DFT results

Within r²SCAN with HSE06 band edges, monoclinic GeSi2O6 [C2/c, No. 15] (remark: only lower bounds) is found to have a p-type doping limit above the VBM of 0.75 eV and an n-type pinning energy below the conduction band minimum of 0.37 eV.
Within HSE06 hybrid DFT, Sn3Ge5 [Cm] is found to have an electronic density of states near the Fermi level (within about 0.4 eV) of 0.036 states/eV per atom.
monoclinic C6H13O3PSe [Cc, No. 9] was studied in HSE06 hybrid DFT, where its theoretical band gap equals 5.45 eV.
Within SCAN, trigonal ordered Mg0.25Zn0.75S0.75Te0.25 [P3m1, No. 156] is found to have a theoretical band gap of 0.74 eV.
the Pt2Si3(10-10)/cubic PbTiO3(100) interface was studied in r²SCAN+rVV10 with HSE06 band edges (remark: this method failed a lab check: a barrier's change between two metals on one substrate), where its n-type Schottky barrier equals 1.02 eV and its p-type Schottky barrier equals 1.69 eV.
LiTiF5 [Immm] was studied in r2SCAN meta-GGA, where its electron effective mass equals 3.80 m_0.
Within HSE06 hybrid DFT, monoclinic (NO2)AsF6 (nitronium hexafluoroarsenate) [C2/m, No. 12] is found to have a theoretical band gap of 5.97 eV.
Within r2SCAN meta-GGA, Sr2CaTaO6 [P21/c] is found to have a total m_s (with SOC) of 1.00 μB per formula unit.
rhombohedral Bi2Te3 [R-3m] was studied in PBE+D3, where its bulk modulus B equals 36 GPa. Experimentally, it has a bulk modulus of 37.4 GPa (at room temperature).
Zr4SnC2Se [P-6m2] was studied in r2SCAN meta-GGA, where its a equals 3.430 Å, its lattice constant c equals 13.61 Å, its volumetric mass density equals 7.027 g/cm^3 and its average nearest-neighbor distance ⟨d_NN⟩ equals 2.483 Å.
Within r2SCAN meta-GGA, tetragonal ZnCu2Ta [P4mm, No. 99] is found to have a smallest copper–copper separation d_min of 2.48 Å, a nearest-neighbour bond length d(Cu–Zn) of 2.52 Å and a nearest-neighbour bond length d(Ta–Cu) of 2.71 Å.
Within r2SCAN meta-GGA, tetragonal NbIrZnO6 [P4_2nm, No. 102] is found to have a Nb NQCC (absolute value) of 52.9 MHz and a maximum niobium nuclear quadrupole resonance (NQR) frequency of 8.50 MHz.
Within mBEEF, the (100) surface of YMnFeSi2 [I-4m2] (3.8 Å film) (remark: doubtful) is found to have a work function Φ of 3.90 eV.
Within r²SCAN+rVV10, monoclinic Lu2NBr3 [C2/m, No. 12] is found to have a distance to the convex hull of 46 meV per atom, a cohesive energy E_c of 5.12 eV atom⁻¹ and a volumetric mass density of 6.85 g/cm^3.
hexagonal CuY2Mg3 (10-10) [P6_3/mmc, No. 194] (5.1 Å film) was studied in DFT (PBEsol), where its work function Φ equals 3.28 eV.
monoclinic UCr2Na2S6 [C2/m, No. 12] was studied in r2SCAN meta-GGA, where its average partial charge on sodium by Bader partitioning equals 0.86 e, its average partial charge on chromium by Bader partitioning equals 1.40 e, its average partial charge on uranium by Bader partitioning equals 2.11 e and its average partial charge on sulfur by Bader partitioning equals -1.11 e.